Calculated properties

scandium tantalum titanium phosphide ScTaTi2P2 (I4mm, No. 107); DFT (PBEsol); second-order elastic constant C33: 343.3 GPa; second-order elastic constant C44: 92.91 GPa; Drude ħω_p (rms average over x, y and z): 3.119 eV; bare in-plane plasma frequency ωp,ab: 3.749 eV; intraband plasma frequency ωp (E ∥ c): 1.028 eV; directionally averaged resistivity–mean free path product: 19.23 10⁻¹⁶ Ω m²
rutile MnF2; BLYP; second-order elastic constant C33: 147 GPa; second-order elastic constant C44: 25.8 GPa; second-order elastic constant C66: 59.8 GPa [expt.: C33 165.3 GPa (295 K, average of earlier room-temperature measurements), C44 30.9 GPa (295 K, average of earlier room-temperature measurements), C66 69.7 GPa (295 K, average of earlier room-temperature measurements)]
calcium nitride Ca2N (R-3m, No. 166); PBE0; second-order elastic constant C33: 57.3 GPa; second-order elastic constant C44: 3.1 GPa; second-order elastic constant C66: 38.6 GPa
B2 YMg; BEEF-vdW; second-order elastic constant C33: 55.8 GPa; second-order elastic constant C44: 39.3 GPa; second-order elastic constant C66: 39.3 GPa [expt.: C44 39 GPa]
Y-Ag compound Y2Ag3 (I4/mmm, No. 139); DFT (PBEsol); second-order elastic constant C33: 110.2 GPa; second-order elastic constant C44: 38.52 GPa; Drude ħω_p (rms average over x, y and z): 4.217 eV; bare in-plane plasma frequency ωp,ab: 4.364 eV; intraband plasma frequency ωp (E ∥ c): 3.905 eV; directionally averaged resistivity–mean free path product: 13.60 10⁻¹⁶ Ω m²
rubidium barium arsenide RbBaAs (P-62m, No. 189), on the lattice of KBaAs; DFT (PBEsol); second-order elastic constant C33: 53.57 GPa; second-order elastic constant C44: 12.17 GPa; Voigt-Reuss-Hill Poisson ratio ν_VRH: 0.342; polycrystalline longitudinal sound velocity: 3.118 km/s; vt (polycrystal): 1.528 km/s; Debye temperature from elastic constants: 157.9 K
cesium silver cadmium sulfide CsAgCdS2 (I-4m2, No. 119); BLYP; second-order elastic constant C33: 33.00 GPa; second-order elastic constant C44: 6.42 GPa; Voigt-Reuss-Hill Poisson ratio ν_VRH: 0.301; polycrystalline longitudinal sound velocity: 2.773 km/s; vt (polycrystal): 1.480 km/s; Debye temperature from elastic constants: 158.3 K